Simulation summary

With r2SCAN+rVV10, we obtain for the hafnium(101̄1) [P6₃/mmc]/As₂SO₆(001) [P2₁2₁2] interface a shortest interatomic distance across the interface of 1.97 angstrom and an interface dipole (ID) of -1.05 eV.
With DFT-r2SCAN, we obtain for MnS (manganese sulfide) (I4̄m2) a mean atomic volume of 21.3 Å³ per atom. Experiment gives MnS (F-43m) a volume of 21.95 Å³/atom (diffraction).
Calculations on Hg0.5Zn0.5S/GaAs on GaAs(110) with HSE06+SOC yield a ΔEv (Hg₀.₅Zn₀.₅S relative to GaAs) of -1.025 eV, a theoretical bandgap of Hg₀.₅Zn₀.₅S of 1.574 eV and a theoretical bandgap of GaAs of 1.304 eV.
With r2SCAN+rVV10 with HSE06 band edges, we obtain for Fm-3m Cu(111) on Fd-3m Si(111) (remark: this method failed a lab check: a barrier's change between two metals on one substrate) an electron Schottky barrier of 0.72 eV and a hole Schottky barrier of 0.39 eV. Experiment gives Cu on Si a Schottky barrier for electrons of 0.62 eV (n-type Si, about 0.5 ohm cm, photoemission) and a Schottky barrier for holes of 0.46 eV ((111) face, p-type, substrate heated during deposition, I-V).
With DFT-r2SCAN, we obtain for Sc₄SnSe₃ (scandium tin selenide) (I4/mmm) (remark: metallic, and in good metals electrons carry most of the heat) a bulk-to-shear modulus ratio of 1.62, a vl of 5.32 km/s, a transverse sound velocity of 3.10 km/s, an average acoustic velocity of 3.44 km/s, a Debye temperature (ΘD) of 367 K and a minimum lattice thermal conductivity of 0.82 W m-1 K-1.
Calculations on La₂AlN₃ (lanthanum aluminum nitride) (C2/c) with DFT-r2SCAN yield a position of the strongest Raman peak of 231 1/cm, an area percentage of the strongest Raman peak of 21, a differential Raman cross section per unit volume of the strongest line of 490 ×10⁻⁹ per cm per sr, a Raman scattering efficiency dS/dΩ summed over all modes of 2400 ×10⁻⁹ per cm per sr and a mean ε∞ of 7.31.
Calculations on Mg₂Pd₅As (magnesium palladium arsenide) (Pbam) with DFT-r2SCAN yield an average imaginary part of the interband relative permittivity (800–2500 nm) of 42.
With DFT-r2SCAN, we obtain for chromium on the manganese site (Cr_Mn) in PdBi₂MnO₆ (palladium bismuth manganese oxide) (R3) (1 in 4) (remark: not the ground state; doubtful: the moment doesn't fit the electron count, so bands are partly filled on this k-mesh) a M_tot per cell of 12.33 Bohr magnetons and a maximum local spin moment of 2.966 Bohr magnetons.
With DFT-r2SCAN, we obtain for Zr₄SnN₃ (zirconium tin nitride) (P6₃/mmc) a total DOS at the Fermi energy calculated with SOC of 0.36 per eV per atom.
With DFT-r2SCAN, we obtain for SrYPt2Zn2 (P-3m1) an unscreened plasma energy of the conduction electrons of 4.82 eV, an unscreened plasma energy (minimum over polarisation directions) of 3.07 eV, a lowest plasmon energy of 11.97 eV, a localised surface plasmon Q factor (−ε1/ε2) for 633 nm light of 0.46, a solar-weighted absorptance of an optically thick sample of 41 % and a visible light transmittance of a 10 nm film of 36 %.
Calculations on Li9Ge4 (Cmcm) with DFT-r2SCAN yield a formation enthalpy of -0.38 eV atom⁻¹.
With DFT-r2SCAN, we obtain for intermetallic SrCaAu₄In₂ (R3̄m) a ρλ product along the least favorable axis of 20.9 ×10⁻¹⁶ Ω m².